First-principles data

Calculations on gadolinium iron borate in R32 with r²SCAN yield a B0 of 181 GPa.
Calculations on RbLaS2 in R-3m with r2SCAN+rVV10 yield a B0 of 42 GPa.
With PET-OMat-S+D3(BJ) (machine-learned potential), we obtain for Cs2AuCuTeSe in Cm (superlattice, 1/1 stacking) a B0 of 15 GPa.
Calculations on Hf2TiN2 in C2/m with r²SCAN yield a B0 of 218 GPa.
With r2SCAN+rVV10, we obtain for Hf2Pd in I4/mmm a B0 of 148 GPa.
With SevenNet-l3i5 (machine-learned potential), we obtain for Y3SiN in Pm-3m a B0 of 72 GPa.
With r²SCAN, we obtain for Mg6CuGa2 in P-62m a B0 of 54 GPa.
With r2SCAN+U, we obtain for MnScF7 in P21 a B0 of 50 GPa.
With GGA-PBEsol, we obtain for HfNb2C3 in P-3m1 a B0 of 231 GPa.
With PBEsol+D3(BJ), we obtain for MgCd3S2Se2 in R3m a B0 of 60 GPa.
With PET-MAD-S 1.6 (machine-learned potential), we obtain for Rb2AuBr in Fm-3m a B0 of 24 GPa.
Calculations on ordered Zr0.5Ti0.5O2 in P2/c with r²SCAN yield a B0 of 192 GPa. Experiment gives Zr0.5Ti0.5O2 (columbite-type (alpha-PbO2), disordered cations, Pbcn) a bulk modulus of 144 GPa (ceramic, 300 K, high-pressure x-ray diffraction).
Calculations on ThCuPO in P4/nmm with r²SCAN yield a B0 of 146 GPa.
With r²SCAN, we obtain for Ti4MoCo in P3m1 a B0 of 136 GPa.
With r²SCAN, we obtain for LaCo2SbN in Cmcm a B0 of 118 GPa.
Calculations on CrPt9Zn2 in P4/mmm with r²SCAN yield a B0 of 235 GPa.